First-principles data

Task: estimate the PBEsol result for CaSnTeO₆ [P312] (+1% uniaxial strain along [1-100]).
Answer: average volume per atom 14 Å3/atom

Q: What does r2SCAN give for ZnTa₂N₄ [Fd-3m]?
A: The formation enthalpy is -1.0 eV per atom.

Q: What does r2SCAN give for Ba₂YNbO₆ [I4/m]?
A: The computed minimum direct energy gap is 3.62 eV.
Experimentally, Ba2YNbO6 (Fm-3m) has a band gap of 3.8 eV (powder, diffuse reflectance).

Q: What does r2SCAN+rVV10 give for amorphous Al37Si33B30 oxynitride with 24% N (remark: a learned potential made the glass)?
A: The harmonic lattice specific heat C_V at 100 K is 0.240 J/g·K, the harmonic lattice specific heat C_V at 150 K is 0.404 J/g·K, the harmonic lattice specific heat C_V at 200 K is 0.550 J/g·K, the harmonic lattice specific heat C_V at 250 K is 0.675 J/g·K, the harmonic lattice specific heat C_V at room temperature is 0.781 J/g·K and the harmonic lattice specific heat C_V at 400 K is 0.940 J/g·K.

Q: What does r2SCAN give for Li4GeRuO6 [C2]?
A: The NN Ge–O separation is 1.90 Å, the NN Ru–O separation is 1.99 Å and the NN Li–O separation is 2.04 Å.

Q: What does HSE06 give for Sr on the Si site in α-Si₃N₄ (site 6c at 0.08 0.51 0)?
A: The ZPL (e⁻ capture at q = -1) is 3.32 eV, the E_rel (e⁻ capture at q = -1) is 0.97 eV, the mean phonon energy ħω for electron capture at q = -1 is 91 meV, the Huang–Rhys factor S (lower bound, electron capture, q = -1) is 10.7, the classical nonradiative multiphonon (NMP) barrier for electron capture in charge state -1 is 1.42 eV and the luminescence band maximum for radiative capture of an electron by the defect with charge -1 is 2.35 eV.

Q: What does r2SCAN give for BaCaSi [P4/nmm] (at 300 K)?
A: The lattice component of thermal conductivity (κ_l) is 2.4 W m⁻¹ K⁻¹, the isotopically pure lattice thermal conductivity is 2.4 W m⁻¹ K⁻¹, the lattice contribution to the thermal conductivity with 100 nm grains is 1.9 W m⁻¹ K⁻¹, the thermal diffusivity α (lattice only) is 2.0 mm²/s, the C_V/V is 1.17 MJ/(m³ K) and the heat-capacity-weighted anharmonic linewidth-to-frequency ratio in percent is 1.9.

Task: estimate the r2SCAN+rVV10 result for MoSe₄Br [P-1].
Answer: CBM effective mass 0.69 mₑ

Q: What does r2SCAN give for Ca₃In₄Al₂ [C2/m]?
A: The NN In–Al separation is 2.77 Å and the NN Ca–In separation is 3.17 Å.

Q: What does r2SCAN+rVV10 give for Cs2RbTlBr6 [P21/c]?
A: The E_hull is 29 meV/atom, the cohesive energy E_c is 2.84 eV per atom, the mass density is 4.33 g cm⁻³ and the heat of formation with spin-orbit effects included is -1.470 eV per atom.

Q: What does HSE06 with spin–orbit coupling give for conduction electrons in Ag₂HgSiSe₃S [Cm]?
A: The peak thermoelectric power factor per relaxation time at room temperature for a thermopower magnitude of 100 μV/K or more is 1.8 ×10¹⁰ W/(m K² s), the peak thermoelectric power factor per relaxation time at 600 K for a thermopower magnitude of 100 μV/K or more is 5.0 ×10¹⁰ W/(m K² s) and the peak thermoelectric power factor per relaxation time at 900 K for a thermopower magnitude of 100 μV/K or more is 21 ×10¹⁰ W/(m K² s).

Q: What does r2SCAN with HSE06 band edges give for interstitial F in CaSnF6 [R-3]?
A: The ZPL (e⁻ capture at q = 0) is 5.18 eV and the mean phonon energy ħω for electron capture at q = 0 is 50 meV.

Q: What does r2SCAN with spin–orbit coupling give for positive charge carriers (holes) in Li₂In₂GeS₆ [Cc]?
A: The maximum PF/τ at room temperature is 8.3 ×10¹⁰ W/(m K² s) and the maximum PF/τ at 600 K is 18 ×10¹⁰ W/(m K² s).

Task: estimate the r2SCAN result for KNbSe₂ [P6₃/mmc].
Answer: computed E_g 0.8 eV

Task: estimate the r2SCAN+rVV10 result for SbP₂O₆F [C2/c].
Answer: average volume per atom 15 Å3/atom

Q: What does r2SCAN+rVV10 give for MgGa2Te3Se [P1]?
A: The stiffness matrix element C11 is 49.0 GPa, the stiffness matrix element C12 is 21.4 GPa, the stiffness matrix element C13 is 29.1 GPa, the stiffness matrix element C22 is 48.6 GPa, the stiffness matrix element C23 is 28.9 GPa and the stiffness matrix element C33 is 48.8 GPa.